{"compound": "CrOCl", "space_group": "Pmmn", "method": "DFT-PBE", "spin moment at the Cr site [μB]": 2.37}
{"compound": "chromium tetraphosphide", "space_group": "C2/c", "method": "PBE+U", "spin moment at the Cr site [μB]": 1.84}
{"compound": "L12 Pt₃Cr", "space_group": "Pm3̄m", "method": "DFT (r2SCAN)", "spin moment at the Cr site [μB]": 3.27, "lab value": "ordered moment 2.88 μB (for Cr, polarized neutron diffraction)"}
{"compound": "Cr₂K₃P₃S₁₂", "space_group": "P2₁/c", "method": "optB86b-vdW", "remark": "it relaxed far from the starting structure", "spin moment at the Cr site [μB]": 2.63}